DFT results

[r2SCAN] HfMo2Be9 (space group R-3m): average net Bader charge per Hf atom = 1.34 e, average net Bader charge per Mo atom = -0.64 e, average net Bader charge per Be atom = -0.01 e
[r2SCAN+rVV10] CuInTeS(011) (space group I2_12_12_1), a half layer of S termination above Cu, from the bulk band edges: conduction band minimum below the vacuum level = 4.90 eV
[r2SCAN] Fe6GaAl5(132) (space group Cmmm): E_vac − E_F = 4.73 eV
[r2SCAN] Sn3GeTe4 (space group R3m): G-modulus = 19 GPa, modulus of elasticity = 46 GPa
[PET-OMat-S (machine-learned potential)] BaPtIn3 (space group I4mm), (100) surface, 9.5 Å film: E_surf = 0.58 J/m²
[r2SCAN + SOC] Ba3Ga2HfO8 (space group P-3m1), mobile electrons: Seebeck coefficient (1e+18 cm⁻³ doping, 300 K) = -385 uV/K, Seebeck coefficient (1e+19 cm⁻³ doping, 300 K) = -196 uV/K, Seebeck coefficient (1e+20 cm⁻³ doping, 300 K) = -63 uV/K
[r2SCAN] AlCrO4 (space group Cmmm): mean combined spin moment of each Cr atom and the polarization it induces = 1 μB
[r2SCAN] Ca4In2Al (space group R-3m): Al quadrupolar coupling magnitude = 0.470 MHz, highest-frequency Al NQR line = 0.141 MHz
[r2SCAN] Ca3Al2P4 (space group C2/c), temperature: 300 K: wavenumber below which vibrational modes carry 50% of the heat current = 61 1/cm, wavenumber below which vibrational modes carry 90% of the heat current = 201 1/cm
[r2SCAN] Mn2FeGe5 (space group P-4n2), temperature: 300 K: median free path ℓ of the phonons that carry heat = 15 nm, median v_g of heat-carrying phonons = 2.5 km s⁻¹, median lifetime of the phonons responsible for heat conduction = 5.4 ps
[r2SCAN with HSE06 band edges] double perovskite Ba2CaTeO6, oxygen vacancy, optimal growth conditions for forming the defect (remark: further charges may be stable): ΔH_f (E_F = E_VBM + E_g/2) = 1.61 eV
[r2SCAN] orthorhombic CuGeO3: volume = 12.2 Å³ per atom [measured: volume = 11.95 Å³/atom (diffraction)]
[r2SCAN] MnNiGa2 (space group P4/mmm): logarithmic volume derivative of the magnetic moment = 1.10
[HSE06] AlCo2 (space group Fd-3m): magnetization M = 1.17 Bohr magnetons per atom
[HSE06] K2Zn3O4 (space group C2/c): calculated direct gap E_g^dir = 3.12 eV
[r2SCAN] Hf2TiPd (space group P4/mmm): abs(m_spin) on Ti (SOC) = 1.26 μB
[HSE06] Sr3Ga8Sn(SeO3)16 (space group P1): magnetization M = 0.00 Bohr magnetons per atom
[r2SCAN] MoNi2Si3 (space group Pmc2_1): electric field gradient (EFG) V_zz at molybdenum nuclei = -2.06 ×10²¹ V/m², EFG asymmetry parameter η at the Mo site = 0.53, Mo quadrupolar coupling magnitude = 1.09 MHz, highest-frequency Mo NQR line = 0.313 MHz
[r2SCAN+rVV10] cubic RbBr(100) with a cubic Si(100) overlayer: interfacial work of separation = 0.26 J/m², smallest cross-interface atomic separation = 2.41 angstrom, potential step due to the interface dipole = 1.37 eV
[r2SCAN shifted to the HSE06 gap] RbCrIO6 (space group C2): n(0) = 1.86, high-frequency relative permittivity = 3.46, refractive index at 589 nm = 1.92, zero-frequency electronic birefringence Δn(0) = 0.187, refractive-index anisotropy at 589 nm = 0.228, Abbe number = 17
[PET-OMat-S (machine-learned potential)] LaCd2HgSi (space group I4mm): lowest zone-centre optic mode frequency (negative when imaginary) = 49.39 1/cm
[r2SCAN+D3(BJ)] Ga8TeSe4S3 (space group P3m1), lead atom occupying a gallium lattice site (site 1 of 8), substitution level 1/24: a-axis lattice constant = 3.764 angstrom, length of lattice vector c = 31.94 angstrom, mean distance between the dopant and its 4 nearest neighbours = 2.756 angstrom, change in average atomic volume = 1.712 %
[r2SCAN] Mn2Pd9In (space group P4/mmm): logarithmic volume derivative of the magnetic moment = 0.24, inverse volume compressibility = 162 GPa
[r2SCAN] MgSnBi2 (space group I-42d): formation energy from the elements = -0.06 eV per atom
[r2SCAN+D3(BJ)] GaB3N4 (space group Imm2), external pressure of 8 GPa: calculated electronic band gap = 1.17 eV
[r2SCAN+rVV10 with HSE06 band edges] kesterite AgCuZnSnSe4, silver vacancy, optimal growth conditions for forming the defect: ΔH_f (E_F = E_VBM + E_g/2) = 0.37 eV
[r2SCAN] CaSc5Se6 (space group C2/m): average volume of calcium atoms by Bader partitioning = 12.7 Å3, average volume of scandium atoms by Bader partitioning = 11.8 Å3, average volume of selenium atoms by Bader partitioning = 30.3 Å3
[r2SCAN] ThPu2N4 (space group Cmcm): average net Bader charge per Th atom = 2.40 e, average net Bader charge per Pu atom = 2.01 e, average net Bader charge per N atom = -1.60 e
[r2SCAN+rVV10] tetragonal InGaSb2(001) [zincblende (100)] with a hexagonal WN(10-10) overlayer: smallest cross-interface atomic separation = 2.51 angstrom
[r2SCAN] Hf3ZrPd2 (space group P4mm): density of states at the Fermi level with spin-orbit coupling = 0.58 per eV per atom
[r2SCAN] Hf3Zr4TiN8 (space group R-3m): formation energy from the elements = -1.91 eV per atom
[r2SCAN shifted to the HSE06 gap] AgCu4F7 (space group Imm2): calculated absorption edge offset above E_g = 0.10 eV, photon energy at which the direct absorption coefficient reaches 10 μm⁻¹ = 1.59 eV, ideal PCE at 0.5 μm absorber thickness (direct transitions only) = 28.0 %